Q: What does DFT (r2SCAN) give for FeRh<sub>5</sub>Zn<sub>4</sub> (P4/mmm, tetragonal)?
A: The elastic constant (C11) is 281 GPa, the elastic constant (C12) is 165 GPa, the elastic constant (C13) is 159 GPa, the elastic constant (C33) is 277 GPa, the elastic constant (C44) is 114 GPa and the elastic constant (C66) is 118 GPa.

Task: estimate the DFT (r2SCAN) result for V<sub>3</sub>Ni<sub>6</sub>ZnGa<sub>2</sub> (P-3m1, trigonal).
Answer: shear modulus 52 GPa and Young's modulus 142 GPa

Q: What does hybrid DFT (HSE06) give for cubic In<sub>2</sub>Ge<sub>2</sub>O<sub>7</sub>?
A: The volume is 10.4 Å³/atom.
Measurements on In2Ge2O7 (C2/m) find a volume of 12.73 Å³/atom (300 K, diffraction).

Q: What does DFT (r2SCAN) give for CaCd<sub>2</sub>As<sub>2</sub> (P-3m1, trigonal) (evaluated at temperature T = 300 K)?
A: The lattice thermal conductivity within one 100 nm grain (a) is 1.7 W/(m K), the lattice thermal conductivity within one 100 nm grain (b) is 1.7 W/(m K) and the lattice thermal conductivity within one 100 nm grain (c) is 1.2 W/(m K).

Q: What does r2SCAN with HSE06's shift give for amorphous Sn80Hf15In5 oxide (remark: a learned potential made the glass)?
A: The calculated Tauc gap is 2.689 eV and the refractive index at 633 nm is 2.075.

Q: What does DFT (r2SCAN) give for CaNb<sub>3</sub>O<sub>8</sub> (Cm, monoclinic)?
A: The spin polarisation of current is 12 %.

Q: What does DFT (r2SCAN) give for Y2Fe3Al9 (C2/c)?
A: The mean Bader basin volume (Y) is 15.5 Å³, the mean Bader basin volume (Fe) is 24.6 Å³ and the mean Bader basin volume (Al) is 13.6 Å³.

Q: What does hybrid DFT (HSE06) give for a lithium interstitial (Li<sub>i</sub>) in LiBaAs (P-6m2, hexagonal) (remark: further charges may be stable)?
A: The transition level above valence band (+1/0) is 0.95 eV and the transition level below conduction band (+1/0) is 0.27 eV.

Task: estimate the r2SCAN+rVV10 result for Sr<sub>6</sub>Sb<sub>2</sub>AsSe (P2<sub>1</sub>/c, monoclinic).
Answer: states at the Fermi level per eV per atom of its element (Sr 4d) 0.24, states at the Fermi level per eV per atom of its element (Sb 5s) 0.008, states at the Fermi level per eV per atom of its element (Sb 5p) 0.064, states at the Fermi level per eV per atom of its element (As 4s) 0.005, states at the Fermi level per eV per atom of its element (As 4p) 0.029 and states at the Fermi level per eV per atom of its element (Se 4p) 0.016

Q: What does r2SCAN+rVV10 give for C3H5N9O3 (P21)?
A: The shear modulus is 11.3 GPa, the Young's modulus is 28.8 GPa, the Poisson ratio is 0.27, the density is 1.87 g/cm³, the hydrostatic bulk modulus is 20.3 GPa and the universal anisotropy index is 1.7.

Q: What does r2SCAN, for the best-conducting or the mean polarisation give for Ca<sub>5</sub>CuPb<sub>3</sub> (P6<sub>3</sub>/mcm, hexagonal) (remark: above a zero of ε1 at 0.95 eV that is too damped to count)?
A: The energy of the lowest plasmon for the best-conducting or the mean polarisation is 11.31 eV.

Q: What does r2SCAN+rVV10 give for glassy La<sub>0.78</sub>Ta<sub>0.14</sub>Zr<sub>0.08</sub>O<sub>1.68</sub> (remark: a learned potential made the glass)?
A: The harmonic heat capacity (100 K) is 0.165 J/(g K), the harmonic heat capacity (150 K) is 0.232 J/(g K), the harmonic heat capacity (200 K) is 0.278 J/(g K), the harmonic heat capacity (250 K) is 0.309 J/(g K), the harmonic heat capacity (300 K) is 0.330 J/(g K) and the harmonic heat capacity (400 K) is 0.356 J/(g K).

Task: estimate the DFT (r2SCAN) result for TiPtGa<sub>2</sub> (P4/mmm, tetragonal).
Answer: states at the Fermi level 0.47 per eV per atom

Task: estimate the r2SCAN+rVV10 result for a film of Mg(OH)<sub>2</sub>(0001) (P-3m1) on Co(0001) (P6<sub>3</sub>/mmc) (remark: an idealized interface; this method failed its lab check).
Answer: inverse interface capacitance with relaxed ions -0.7 m²/F and added equivalent oxide thickness with relaxed ions -0.2 Å

Q: What does DFT (r2SCAN) give for GdAg<sub>6</sub>O<sub>8</sub>Cl (Fm-3m, cubic)?
A: The magnetisation is 0.32 T and the spin polarisation at Fermi level is -2 %.

Task: estimate the DFT (r2SCAN) result for Cu4AlInS6 (Cm).
Answer: calculated band gap 0.00 eV

Task: estimate the DFT (r2SCAN) result for a (001)-oriented surface of Ru<sub>2</sub>WSi (P4/mmm, tetragonal).
Answer: work function 4.85 eV

Task: estimate the r2SCAN, Reuss's bound at 300 K result for cubic Laves phase LaAl<sub>2</sub>.
Answer: Reuss bulk modulus at 300 K by r2SCAN 67.4 GPa
Experimentally, LaAl2 (Fd-3m) has a bulk modulus of 69 GPa.

Task: estimate the DFT (r2SCAN) result for CaCu<sub>4</sub>Zn<sub>8</sub> (I4/mmm, tetragonal).
Answer: interband ε2 (0.5 eV) 168, interband ε2 (0.75 eV) 68, interband ε2 (1 eV) 50, interband ε2 (1.25 eV) 36, interband ε2 (1.5 eV) 21 and interband ε2 (2 eV) 13

Q: What does DFT (r2SCAN) give for Sr3ZnPtO6 (R-3c) (remark: without LO-TO splitting)?
A: The highest zone-center phonon frequency is 634 cm-1.

Task: estimate the r2SCAN+rVV10 result for the (010) surface of Pb7CdTi12O32 (Cm).
Answer: surface energy 1.24 J/m2

Q: What does DFT (r2SCAN) give for Ti<sub>4</sub>Fe<sub>8</sub>GeSi<sub>3</sub> (R-3m, rhombohedral)?
A: The electrons per atom (filled shells, Ge 4p) is 3.2, the band centre from the valence band top (filled shells, Ge 4p) is -4.55 eV, the electrons per atom (filled shells, Si 3p) is 3.1 and the band centre from the valence band top (filled shells, Si 3p) is -4.46 eV.

Q: What does DFT (r2SCAN) give for the (11-20) surface of Nb3Se4 (P63/m) (ending in half a plane of Se over Nb)?
A: The surface energy is 0.78 J/m2.

Task: estimate the DFT (r2SCAN) result for Ti<sub>5</sub>NbRu<sub>6</sub> (Immm, orthorhombic).
Answer: unscreened plasma energy of free electrons 4.40 eV, least unscreened plasma energy over polarisations 4.18 eV, lowest plasmon 10.81 eV, sunlight absorbed by an opaque piece 43 %, daylight through a 10 nm film 10 % and width of hyperbolic range 0.00 eV